r²SCAN run on orthorhombic CuBeAlSiPN₅ (C222₁, no. 20) finished: G-modulus = 140 GPa, Young's modulus = 349 GPa
r2SCAN with HSE06 band edges run on monoclinic Mg₂ZnS₃ (Cc, no. 9), substitutional N impurity at the S site, 4a site at x = 0.38, y = 0.24, z = 0.62, growth conditions giving the lowest defect formation energy (remark: further charges may be stable) finished: formation energy at the VBM for charge state +3 = 1.88 eV, formation energy at the VBM for charge state +2 = 2.17 eV, formation energy at the VBM for charge state +1 = 2.49 eV, formation energy at the VBM for charge state 0 = 2.80 eV, formation energy at the VBM for charge state -1 = 3.85 eV
r2SCAN+rVV10 with HSE06 band edges run on ZrNi₃(10-10) (P6₃/mmc)/selenium(10-10) (P3₁21) (remark: this method failed a lab check: a barrier's change between two metals on one substrate) finished: electron barrier height = 1.15 eV, hole barrier height = 0.43 eV
LDA run on rhombohedral Rb₃VSeTe₃ (R3m, no. 160), at the lattice parameters of Rb₃NbSeTe₃ finished: m_e* = 1.01 m₀
PBE0 run on ordered Hf₀.₅Zr₀.₅O₂ (Pc, no. 7), vacancy–W defect pair (Vac_{O}–W_{Hf}), ordered alloy phase (remark: some electrons of W_Hf–v_O(-3) may be the host's own; some electrons of W_Hf(-3) may be the host's own) finished: E_b for W_{Hf}[3−] + Vac_{O}[0] ⇌ (W_{Hf}-Vac_{O})[3−] (isolated defects minus complex) = 1.58 eV
PET-OMAD-S+D3(BJ) (machine-learned potential) run on trigonal Nb₃TeCl₇ (P-3m1, no. 164), atomically thin sheet, thickness of 2 layers finished: cleavage energy E_cl = 0.41 J m⁻²
r²SCAN run on orthorhombic CaScGa₂ (Amm2, no. 38) finished: atomic volume = 22.8 Å³/atom
r2SCAN+SOC run on InI2 (Pnna), (001) surface, 5.5 Å film (remark: doubtful: it includes the strain energy of another functional's geometry) finished: surface energy σ = 0.04 J m⁻²
r2SCAN+D3(BJ) run on monoclinic Hf₂ZrTiSe₈ (C2/m, no. 12), atomically thin sheet, thickness of 3 layers finished: cleavage energy E_cl = 0.44 J m⁻²
r²SCAN run on tetragonal RaMgGe (P4/nmm, no. 129) finished: opaque-surface solar absorptance α_sol = 54 %, T_lum (film thickness 10 nm) = 22 %, width of the energy range where the principal components of Re ε differ in sign = 0.00 eV, mean imaginary dielectric constant ε₂ due to interband transitions at wavelengths of 800 to 2500 nm = 5.4
r²SCAN run on orthorhombic SrCoIn₄ (Cmcm, no. 63) finished: n(Co 3d) per atom summed over filled states = 7.9, E_F-referenced center of mass of the occupied Co 3d partial DOS = -1.83 eV, n(In 5s) per atom summed over filled states = 1.2, E_F-referenced center of mass of the occupied In 5s partial DOS = -5.27 eV, n(In 5p) per atom summed over filled states = 2.2, E_F-referenced center of mass of the occupied In 5p partial DOS = -2.76 eV
r²SCAN run on orthorhombic Ba₂MgIr₂Ga (Ibam, no. 72) finished: N(E_F) = 0.35 per eV per atom
r²SCAN run on tetragonal Ta₅Nb₄Rh (P4/mmm, no. 123) finished: Ta 5d partial density of states at the Fermi level per eV per Ta atom = 0.90, Nb 4d partial density of states at the Fermi level per eV per Nb atom = 1.06, Rh 4d partial density of states at the Fermi level per eV per Rh atom = 0.50
HSE06 run on rhombohedral Cu₃TaS₃Te (R3m, no. 160), +2.25% [0001]/[1-100] shear strain finished: lowest Γ-point phonon frequency excluding acoustic modes (imaginary reported as negative) = 74.93 cm-1
r²SCAN run on orthorhombic Au₃Ga₂Bi (Pmmn, no. 59) finished: n(Bi 6s) per atom summed over filled states = 1.9, E_F-referenced center of mass of the occupied Bi 6s partial DOS = -10.86 eV, n(Bi 6p) per atom summed over filled states = 3.1, E_F-referenced center of mass of the occupied Bi 6p partial DOS = -3.27 eV
HSE06+D3(BJ) run on monoclinic C₄H₄N₈ (P2₁/c, no. 14), pressurized to 4 GPa finished: theoretical energy band gap = 3.14 eV
PBEsol run on rhombohedral LAO (R-3c, no. 167) finished: average electronic part of the relative permittivity = 4.781, isotropically averaged refractive index n(λ → ∞) = 2.187, extraordinary minus ordinary refractive index = -0.018 [measured: electronic permittivity = 4.51 (perovskite, single crystal, FTIR reflectivity with factorized TO-LO fit), refractive index = 2 (at 1240 nm, spectroscopic ellipsometry)]
r2SCAN+U run on orthorhombic CoB₄O₇ (cobalt tetraborate) (Cmcm, no. 63), (100) slab, O-terminated, with B beneath finished: surface energy σ = 0.91 J m⁻²
r2SCAN0 run on GeSi11 (C222), C substituting for Ge, 1 in 4 finished: theoretical largest spacing between adjacent energy levels near the Fermi level = 1.837 eV, theoretical electronic gap between occupied and empty levels = 1.837 eV
r²SCAN run on ScPd6In8 (R-3) finished: G-modulus = 43 GPa, Young's modulus = 113 GPa
HSE06 with spin–orbit coupling run on monoclinic AlPO₄ (aluminium phosphate) (P2₁, no. 4), electrons in the conduction band finished: S at carrier concentration 1e+18 cm⁻³ and T = 900 K = -562 μV K⁻¹, S at carrier concentration 1e+19 cm⁻³ and T = 900 K = -365 μV K⁻¹, S at carrier concentration 1e+20 cm⁻³ and T = 900 K = -179 μV K⁻¹
r²SCAN run on monoclinic K₃Th₂NpN₆ (C2/m, no. 12) finished: effective hole mass parallel to b = 0.98 m₀, effective mass of holes in the a direction = 0.99 m₀
r²SCAN run on Sc2AgZn16 (R3m) finished: ΔH_f = -0.21 eV atom⁻¹
r²SCAN run on monoclinic Sr₂Ru₂Ga₂C (C2/m, no. 12) finished: plasma frequency = 2.82 eV, square root of the mean-square Fermi velocity = 3.17 ×10⁵ m/s, ρλ = 21.9 ×10⁻¹⁶ Ω m², lowest plasma frequency ω_p = 1.96 eV, maximum plasma frequency = 3.49 eV, product of resistivity and electron mean free path along the most favourable axis = 15.7 ×10⁻¹⁶ Ω m²